DFT results

Hf$_{3}$Fe$_{8}$Ge (space group R3m, #160); r2SCAN meta-GGA; Hf 5d partial density of states at the Fermi level per eV per Hf atom 0.29; Fe 3d partial density of states at the Fermi level per eV per Fe atom 0.33; Ge 4s partial density of states at the Fermi level per eV per Ge atom 0.036; Ge 4p partial density of states at the Fermi level per eV per Ge atom 0.29
TiCr$_{3}$Al$_{2}$ (space group P-3m1, #164), (0001) slab; r2SCAN meta-GGA; surface formation energy 1.74 J m-2
Cs$_{3}$ZnH$_{5}$ (space group I4/mcm, #140), Cu substituting for Zn ($\mathrm{Cu_{Zn}}$); r²SCAN with HSE06 band edges; ZPL (e⁻ capture at q = 0) 2.24 eV; relaxation energy E$_{rel}$ (electron capture, initial charge 0) 1.25 eV; mean phonon energy of the q → q − 1 electron-capture transition with q = 0 80 meV; classical activation energy for non-radiative electron capture by a centre of charge 0 0.20 eV; peak emission energy E$_{em}$ for electron capture at charge 0 (if radiative) 0.99 eV; emission linewidth at 300 K for electron capture by the 0 charge state 0.78 eV
Na2TlAgF6 (space group R3); r2SCAN meta-GGA; calculated minimum direct band gap 1.32 eV; calculated E$_{g}$^SOC 1.24 eV
wolframite-type ScTaO4 (space group P2/c), (010) surface; r2SCAN meta-GGA; surface electron affinity (semilocal DFT) 2.77 eV; surface ionization energy (IE) calculated with a semilocal XC functional 7.43 eV
Mo$_{5}$Si$_{3}$(110) (I4/mcm)/Ni$_{3}$Si(111) (Pm-3m), fit 3; r²SCAN+rVV10; ideal work of separation 4.06 J m-2; shortest distance across the interface 2.21 angstrom; V$_{CPD}$ -0.677 eV
RbLuGeSe$_{3}$ (space group P2$_{1}$/m, #11); r²SCAN+rVV10; VBM-referenced center of mass of the occupied Ge 4s partial DOS -7.31 eV; electron occupation of the 4p subshell per germanium atom 2.2; electron occupation of the 4p subshell per selenium atom 4.7; VBM-referenced center of mass of the occupied Se 4p partial DOS -2.36 eV
ordered Hg$_{0.25}$Zn$_{0.75}$S (space group P-43m, #215); r2SCAN meta-GGA; mean polar LO phonon energy 32 meV
Ba(SeH)F (space group Amm2, #38); r2SCAN meta-GGA; electron occupation of the 2p subshell per fluorine atom 5.8; VBM-referenced center of mass of the occupied F 2p partial DOS -3.76 eV
Sr2Ag4Zn3Sn (space group P-4m2); r2SCAN meta-GGA; Sr 4d partial density of states at the Fermi level per eV per Sr atom 0.68; Ag 4d partial density of states at the Fermi level per eV per Ag atom 0.042; Zn 3d partial density of states at the Fermi level per eV per Zn atom 0.006; Sn 5s partial density of states at the Fermi level per eV per Sn atom 0.032; Sn 5p partial density of states at the Fermi level per eV per Sn atom 0.57
La$_{3}$Zn$_{9}$Al$_{2}$ (space group Immm, #71); r2SCAN meta-GGA; La 5d partial density of states at the Fermi level per eV per La atom 1.14; La 4f partial density of states at the Fermi level per eV per La atom 0.13; Zn 3d partial density of states at the Fermi level per eV per Zn atom 0.012; Al 3p partial density of states at the Fermi level per eV per Al atom 0.38
BaPd$_{5}$Si$_{12}$ (space group C2/m, #12); r2SCAN meta-GGA; average volume per atom 17.1 Å^3/atom
C$_{12}$H$_{11}$N$_{2}$O$_{8}$V (space group P2$_{1}$/m, #11); r²SCAN+rVV10 shifted to the HSE06 gap; n$_{∞}$ 1.82; optical permittivity ε$_{opt}$ 3.30; real refractive index (589 nm) 1.87; double refraction at long wavelengths 0.301; Δn at 589 nm 0.345; Abbe number 20
RhPdZn6 (space group P4/mmm); r2SCAN meta-GGA; shear elastic modulus 42.5 GPa; E 116 GPa; Poisson's ratio 0.36; crystal density 9.14 g/cm^3; bulk modulus under hydrostatic loading 140 GPa; universal anisotropy factor A$_{U}$ 2.8
NbCoB$_{3}$ (space group Cmcm, #63); r2SCAN meta-GGA; electron occupation of the 4d subshell per niobium atom 4.1; DOS-weighted average of E − E$_{F}$ over occupied Nb 4d states -4.67 eV; electron occupation of the 3d subshell per cobalt atom 7.8; DOS-weighted average of E − E$_{F}$ over occupied Co 3d states -2.39 eV; electron occupation of the 2p subshell per boron atom 2.5; DOS-weighted average of E − E$_{F}$ over occupied B 2p states -5.84 eV
Ag3BiO4 (space group P-43n); r2SCAN meta-GGA; average QTAIM charge of Ag 0.78 e; average QTAIM charge of Bi 1.85 e; average QTAIM charge of O -1.05 e
rock-salt LaS (space group Fm-3m); r²SCAN+rVV10; average volume per atom 25.2 Å^3/atom; vs experiment: volume = 24.24 Å³/atom (diffraction)
Na$_{4}$HfO$_{4}$ (space group P-1, #2); r2SCAN meta-GGA; conduction-band effective mass at 21° from [11−1] 0.49 m_e; conduction-band effective mass at 15° from [1−10] 0.50 m_e; effective electron mass at 17° to the c direction 0.58 m_e
SrLaAlHfO6 (space group R3); r2SCAN meta-GGA; optical permittivity ε$_{opt}$ 4.22; minimum optical phonon frequency at q = 0 -23 cm⁻¹; highest zone-centre phonon wavenumber with the longitudinal-optical (LO) correction 796 cm⁻¹
Sr$_{2}$In$_{5}$Sn$_{4}$ (space group C2/m, #12); r2SCAN meta-GGA; plasma frequency ω$_{p}$ 3.91 eV; rms Fermi velocity ⟨v_F²⟩^(1/2) 6.76 ×10⁵ m/s; product of resistivity and mean free path 23.1 ×10⁻¹⁶ Ω m²; ω$_{p}$,min 3.12 eV; highest plasma frequency ω$_{p}$ in any direction 4.70 eV; electrical resistivity times electron mean free path (ρ·λ) for transport along the best axis 17.7 ×10⁻¹⁶ Ω m²
PtAlO$_{2}$ (space group R-3m, #166); rVV10; average volume per atom 10.9 Å^3/atom
Ca$_{5}$ScZn$_{6}$ (space group Cmmm, #65); r2SCAN meta-GGA; bare conduction-electron plasma energy E$_{p}$ 4.45 eV; minimum principal-axis bare plasma energy ħω_p,min 4.03 eV; position of the lowest plasmon resonance 11.79 eV; Q$_{LSP}$ (−ε′/ε″) at 633 nm 0.36; solar absorptance α$_{s}$ (opaque) 35 %; visible light transmission (VLT) through a 10 nm film 38 %
Sc$_{2}$PtSn (space group P2$_{1}$/m, #11); r2SCAN meta-GGA; average volume per atom 20.8 Å^3/atom
C$_{2}$H$_{4}$N$_{2}$Te$_{2}$ (space group P2$_{1}$/c, #14); HSE06+D3; crystal density 3.132 g/cm^3; mean nearest-neighbour distance 1.248 angstrom; a-axis lattice constant 4.447 angstrom; b lattice parameter 8.979 angstrom; lattice parameter c 8.731 angstrom; interaxial angle β in the conventional cell 108.8 degrees
MgZrO$_{3}$ (space group R32, #155); a hybrid's calculation of manganese's light (HSE06 ΔSCF on r²SCAN+U's structure, scaled to measurement); photon energy of Mn(II) emission 1.792 eV
BaMnMoO6 (space group P312); r²SCAN+U; stiffness matrix element C$_{11}$ 211 GPa; stiffness matrix element C$_{12}$ 101 GPa; stiffness matrix element C$_{13}$ 57.3 GPa; stiffness matrix element C$_{33}$ 115 GPa; stiffness matrix element C$_{44}$ 34.1 GPa; stiffness matrix element C$_{15}$ 18.3 GPa
La4Te3 (space group I-43d); r²SCAN+rVV10; volume-normalized absorption cross section of a small nanosphere in water (400–700 nm) 32 μm²/μm³; volume-normalized absorption cross section of a small nanosphere in water (700–1350 nm) 5.7 μm²/μm³
KTmSnCl$_{6}$ (space group P312, #149); r²SCAN+rVV10 shifted to the HSE06 gap; ordinary refractive index at 589 nm 1.88; n$_{c}$(589 nm) 1.81
Pd3(AsO4)2 (space group P-1); HSE06 hybrid DFT; calculated energy band gap 2.56 eV
Lu$_{5}$Re$_{2}$C$_{7}$ (space group Cmmm, #65); r2SCAN meta-GGA; average QTAIM atomic volume of Lu 13.0 Å^3; average QTAIM atomic volume of Re 17.5 Å^3; average QTAIM atomic volume of C 12.2 Å^3
Hf$_{2}$ZrGe$_{3}$Sb$_{2}$Te (space group P4/nmm, #129); r²SCAN+rVV10; magnetic moment per atom 0.00 Bohr magnetons per atom
CoCr$_{2}$Se$_{4}$ (space group C2/m, #12); r2SCAN meta-GGA; rms displacement of Se along the a axis at 298 K 0.084 angstrom; u$_{rms}$(Se) along b at 298 K 0.079 angstrom; rms vibrational amplitude of selenium in the c direction at 298 K 0.077 angstrom